{"compound": "PH4Br", "space_group": "P4/nmm", "system": "(211) surface plane", "method": "r2SCAN+rVV10", "surface energy per unit area [J m⁻²]": 0.28}
{"compound": "CsNb(PO4)2", "space_group": "C2/m", "method": "r2SCAN", "volume [Å³/atom]": 16.9, "expt.": "volume 16.70 Å³/atom (diffraction)"}
{"compound": "Y2AlN3", "space_group": "Immm", "system": "+0.8% biaxial strain parallel to (010)", "method": "optB86b-vdW", "computed band gap [eV]": 0.65}
{"compound": "Ni3Ga2Ge", "space_group": "P-6m2", "method": "PBEsol", "bulk modulus K [GPa]": 153}
{"compound": "GdCu4Au", "space_group": "F-43m", "method": "r2SCAN", "site-projected magnetic moment of Gd [μ_B]": 7.06}
{"compound": "Sc3RhGaAl2SnGe", "space_group": "Ima2", "method": "r2SCAN+rVV10", "computed band gap [eV]": 0.00}
{"compound": "BaTiO3 (11-20) (R3m)/SiO2 (100) (P41212) interface", "method": "r2SCAN+rVV10 with HSE06 band edges", "valence-band offset (BaTiO3 minus SiO2) [eV]": 1.39, "conduction-band offset (BaTiO3 minus SiO2) [eV]": -2.50}
{"compound": "Bi (0001) (R-3m) on a ScN (100) (Fm-3m) substrate", "method": "r2SCAN+rVV10 with HSE06 band edges", "remark": "this method failed a lab check: a barrier's change between two metals on one substrate", "electron injection barrier [eV]": 0.23, "hole injection barrier [eV]": 0.69}
{"compound": "NiNbO4", "space_group": "P2/c", "method": "r2SCAN+U shifted to the HSE06 gap", "computed offset of the absorption onset above the band gap [eV]": 0.36, "direct absorption edge (α = 10 μm⁻¹) [eV]": 1.89, "α at 589 nm (direct transitions only) [per μm]": 22, "ideal PCE at 0.5 μm absorber thickness (direct transitions only) [%]": 19.7}
{"compound": "ordered Sn0.1Si0.9", "space_group": "I-4", "method": "PET-OMAD-S (machine-learned potential)", "bulk modulus K [GPa]": 81}
{"compound": "Ag2AsOF5", "space_group": "Imm2", "system": "-1% biaxial strain parallel to (001)", "method": "r2SCAN", "volume [Å³/atom]": 16.8}
{"compound": "Dy2OS2", "space_group": "P21/c", "system": "O(i) center, at the chemical potential limit most favorable to the defect", "method": "r2SCAN with HSE06 band edges", "charge-state +2 formation energy (EF at the VB maximum) [eV]": 1.10, "charge-state +1 formation energy (EF at the VB maximum) [eV]": 1.66, "charge-state 0 formation energy (EF at the VB maximum) [eV]": 2.00, "charge-state -2 formation energy (EF at the VB maximum) [eV]": 5.40}
{"compound": "Sr2SBr2", "space_group": "R-3m", "method": "r2SCAN+D3(BJ)", "lowest optical phonon frequency at Γ (imaginary shown as negative) [1/cm]": 57.65}
{"compound": "Cs4Cu2BiAs", "space_group": "Amm2", "method": "r2SCAN+rVV10", "electron band mass [m₀]": 0.48}
{"compound": "SrCaCuO3", "space_group": "C2/m", "system": "at 600 K", "method": "r2SCAN", "size of cubic forces relative to harmonic forces in per cent for classical thermal motion": 24, "four-phonon share of heat-carrying phonon scattering in per cent": 9, "off-diagonal contribution to lattice thermal conductivity in percent": 16}
{"compound": "AlTa3N4", "space_group": "Pm-3m", "method": "r2SCAN", "K0 [GPa]": 314}
{"compound": "Ti3TaNi2", "space_group": "P4/mmm", "method": "r2SCAN", "real part of the dielectric constant at a wavelength of 633 nm": -4.9, "Im(ε) at 633 nm": 16}
{"compound": "NbCr2Si6", "space_group": "C222", "method": "r2SCAN", "volume scaling exponent of the magnetic moment": 6.10, "bulk modulus of elasticity [GPa]": 184}
{"compound": "beta-ZrSi", "method": "r2SCAN", "electron-phonon resistivity at 300 K [μΩ-cm]": 13.0, "expt.": "ZrSi (B27, Pnma): resistivity 49.4 μΩ cm"}
{"compound": "Th3P4", "space_group": "I-43d", "method": "r2SCAN", "piezoelectric stress coefficient e33 maximized over crystal orientation [C m⁻²]": 0.56, "highest longitudinal piezoelectric charge constant d [pC/N]": 4.8, "maximum shear piezoelectric response d_shear [pC/N]": 8.3, "hydrostatic piezoelectric strain coefficient (magnitude) [pC/N]": 0.0, "largest longitudinal piezoelectric voltage constant [mV m/N]": 15.6, "largest electromechanical coupling k_t² [%]": 0.5}
{"compound": "CuBC4N4", "space_group": "P-43m", "system": "Ge on N's site", "method": "the study of a defect (r2SCAN, along one configuration coordinate)", "defect luminescence FWHM at room temperature [eV]": 0.26, "Huang-Rhys factor of the defect": 1.5}
{"compound": "Ge2SiF8", "space_group": "C2/m", "method": "r2SCAN+rVV10 shifted to the HSE06 gap", "n(589 nm) nearly ⊥ ab": 1.58, "refractive index along the b axis at 589 nm": 1.63, "index of refraction at 6° to the a-axis for a wavelength of 589 nm": 1.63}
{"compound": "Y2C on H-terminated diamond(110)", "method": "r2SCAN", "γ_int [J m⁻²]": 0.34}
{"compound": "TiRhPtCu", "space_group": "Pmmm", "method": "r2SCAN", "remark": "metallic, and in good metals electrons carry most of the heat", "ratio of bulk to shear moduli (K/G)": 2.20, "longitudinal sound velocity [km s⁻¹]": 5.42, "shear wave velocity [km s⁻¹]": 2.88, "average elastic wave velocity vm [km s⁻¹]": 3.22, "Debye temperature TD [K]": 400, "glass limit of κ_lat [W/(m·K)]": 1.1}